First-principles data

Fddd Sc2Se3(001) on R-3c LaAlO3(10-14) by r²SCAN+rVV10 with HSE06 band edges -> hole barrier from Sc₂Se₃ into LaAlO₃ 2.18 eV, electron barrier from LaAlO₃ into Sc₂Se₃ -1.81 eV
Co₅CuTi₆ intermetallic (space group Cmmm, orthorhombic), -2% isotropic strain within the (100) plane by MACE-MPA-0 (machine-learned potential) -> volume per atom 13.2 Å³ per atom
La₂Pd₄As₃P (space group P4̄m2, tetragonal) by r²SCAN -> La 5d PDOS per atom integrated over occupied states 2.1, barycentre of the filled part of the La 5d band referenced to the Fermi energy -2.88 eV, La 4f PDOS per atom integrated over occupied states 0.2, barycentre of the filled part of the La 4f band referenced to the Fermi energy -2.00 eV, Pd 4d PDOS per atom integrated over occupied states 9.2, barycentre of the filled part of the Pd 4d band referenced to the Fermi energy -3.67 eV
potassium silver chloride KAg₃Cl₄ (space group I4̄2m, tetragonal) by r²SCAN+rVV10 -> hull distance 43 meV/atom, cohesive energy (E_coh) 2.99 eV/atom, ρ 4.42 g cm⁻³
FeSiO₃ (space group P2₁/c, monoclinic) by HSE06 -> calculated band gap 3.25 eV
C₁₃H₁₆N₂O₄ (space group P1̄, triclinic) by r²SCAN+rVV10 -> CBM effective mass 2.20 m₀
barium palladium chloride Ba₂PdCl₆ (space group P2₁/c, monoclinic) by r²SCAN+rVV10 -> hull distance 13 meV/atom, cohesive energy (E_coh) 4.11 eV/atom, ρ 3.94 g cm⁻³
lead zirconium oxide PbZrO₃ (space group Pba2, orthorhombic) by HSE06 -> calculated band gap 4.10 eV
CuPdSe2 (space group P-1) by HSE06 -> calculated band gap 0.00 eV
manganese oxide Mn₃O₄ (space group I4₁/a, tetragonal) by HSE06 -> optical dielectric constant 4.89, n 2.21, birefringence 0.139, reflectivity below the band gap 0.142, electronic polarisability 10.6 Å³ per formula unit; vs measured: Mn3O4 (hausmannite, I41/amd): refractive index = 2.45, size of the birefringence = 0.31 (at 589 nm, uniaxial negative)
Bi₂O₂Se (space group I4/mmm, tetragonal), at 2.5 GPa by r²SCAN -> lattice constant a 3.868 Å, cell length c 12.13 Å, ρ 9.678 g cm⁻³, average nearest-neighbor distance 2.499 Å, minimum distance from Se to its nearest neighbors 3.258 Å, largest Se–ligand distance in the first coordination shell 3.868 Å; vs measured: Bi2O2Se (body-centred tetragonal layered, I4/mmm) at ambient pressure: a = 3.89 Å (X-ray diffraction)
magnesium mercury cadmium telluride MgHg₂CdTe₄ (space group I4̄2m, tetragonal) by r²SCAN and r²SCAN+rVV10 (remark: signs depend on the cell's orientation) -> ionic contribution to the electro-optic coefficient r41 -5.38 pm/V, ionic contribution to the electro-optic coefficient r63 -1.80 pm/V
potassium neptunium sulfide K₄NpS₅ (space group I4/m, tetragonal) by r²SCAN+rVV10 -> hull distance 121 meV/atom, cohesive energy (E_coh) 3.79 eV/atom, ρ 3.30 g cm⁻³, E_form (SOC) -1.399 eV/atom
thallium molybdenum fluoride Tl₃MoF₇ (space group Cm, monoclinic) by r²SCAN+U -> Tl 6s PDOS per atom integrated over occupied states 1.8, centre of gravity of the occupied Tl 6s states with respect to the top of the valence band -3.12 eV, Tl 6p PDOS per atom integrated over occupied states 0.4, centre of gravity of the occupied Tl 6p states with respect to the top of the valence band -4.22 eV, Mo 4d PDOS per atom integrated over occupied states 3.4, centre of gravity of the occupied Mo 4d states with respect to the top of the valence band -3.79 eV
TiRhCoZn (space group F-43m), at 20 GPa by r²SCAN -> lowest zone-center optical phonon frequency (negative if imaginary) 257.9 cm-1
film of zirconium carbide (100) [Fm3̄m] on Cu₂ZnSiTe₄(001) [I4̄2m] by r²SCAN+rVV10 -> d_min (film–substrate) 1.92 Å, interface dipole Δ -0.37 eV
Ti5CrFe4 (space group P4/mmm) by r²SCAN -> formation energy per atom -0.16 eV/atom
Ba₄RhCu intermetallic (space group P2/m, monoclinic) by r²SCAN+rVV10 -> shear modulus 5.8 GPa, modulus of elasticity in tension 15.1 GPa, lateral contraction ratio ν 0.30, ρ 4.56 g cm⁻³, bulk modulus −V(∂P/∂V) 11.5 GPa, universal anisotropy 1.0
bismuth manganese telluride Bi₂MnTe₄ (space group R3̄m, rhombohedral) by r²SCAN+rVV10 -> phonon MFP at 50% of cumulative κ_L at 300 K from the Boltzmann transport equation with r2SCAN 15.0 nm, τ_4ph⁻¹/τ_tot⁻¹ for heat-carrying modes (r2SCAN-BTE, T = 300 K) 9.1 %
NaHF₂ (space group Pnnm, orthorhombic) by r²SCAN -> ω_LO,max 1966 cm-1
IrGe₁₃Si₁₇P (space group Pm, monoclinic) by r²SCAN -> density of states at the Fermi level 0.080 per eV per atom
Bi(HSeO₃)(SeO₃) (space group Cmc2₁, orthorhombic) by r²SCAN and r²SCAN+rVV10 (remark: signs depend on the cell's orientation) -> bare electronic contribution to r33 -0.96 pm/V, bare electronic contribution to r42 -0.34 pm/V, bare electronic contribution to r23 -0.31 pm/V, bare electronic contribution to r13 -0.15 pm/V, bare electronic contribution to r51 -0.19 pm/V
Bi2Ta3S6 (space group P63/mcm) by r²SCAN -> percent change in lattice parameter a per 1% change in volume 0.30, axial strain ε_c (%) at a volume strain of 1% 0.39
lanthanum iridium palladium germanide La₂IrPdGe₄ (space group Amm2, orthorhombic) by r²SCAN -> principal EFG component V_zz at the Pd site -3.22 ×10²¹ V/m², electric field gradient asymmetry η at the palladium nucleus 0.60, magnitude of the Pd quadrupole coupling constant 51.4 MHz, highest Pd NQR frequency 14.5 MHz
CuGa₃As₂Te₂ (space group P4̄m2, tetragonal) by HSE06 -> calculated band gap 0.93 eV
KCo₃Fe(PO₄)₃ (space group Pnnm, orthorhombic) by r²SCAN+U -> iron site moment 3.44 μ_B
barium copper palladium fluoride BaCuPdF₆ (space group C2, monoclinic) by r²SCAN -> copper site moment -0.77 μ_B, palladium site moment 1.40 μ_B
delafossite LuAgO2 (space group R-3m), electrons by r²SCAN with spin–orbit coupling -> Seebeck coefficient at 300 K and a carrier concentration of 1e+18 cm⁻³ -425 μV/K, Seebeck coefficient at 300 K and a carrier concentration of 1e+19 cm⁻³ -233 μV/K, Seebeck coefficient at 300 K and a carrier concentration of 1e+20 cm⁻³ -81 μV/K, Seebeck coefficient at 300 K and a carrier concentration of 1e+21 cm⁻³ -20 μV/K
La2Ta3O8S2 (space group Pnnm), at 300 K by r²SCAN -> phononic part of the thermal conductivity 4.4 W/mK, isotopically pure lattice thermal conductivity 4.5 W/mK, κ_lat (grain size 100 nm) 3.0 W/mK, lattice component of thermal diffusivity 2.0 mm²/s, volumetric specific heat at constant volume 2.23 MJ/(m³ K), heat-capacity-weighted phonon–phonon linewidth in per cent of frequency 2.0
Sr₄CaTi₄VN₁₀ (space group P2₁/m, monoclinic) by r²SCAN -> maximum on-site magnetic moment 0.50 μ_B, volume magnetization μ_0M 0.00 T, absolute spin polarisation at the Fermi level 0.00 %, min(E_non-FM) − E_FM -25 meV per magnetic atom
LiAg₂ intermetallic (space group Fd3̄m, cubic) by HSE06 -> DOS within ~0.2 eV of E_F 0.270 states/eV per atom
MnCoRhAl intermetallic (space group F4̄3m, cubic) by r²SCAN -> Mn 3d contribution to N(E_F) in states per eV per Mn atom 0.29, Co 3d contribution to N(E_F) in states per eV per Co atom 0.37, Rh 4d contribution to N(E_F) in states per eV per Rh atom 0.28, Al 3p contribution to N(E_F) in states per eV per Al atom 0.19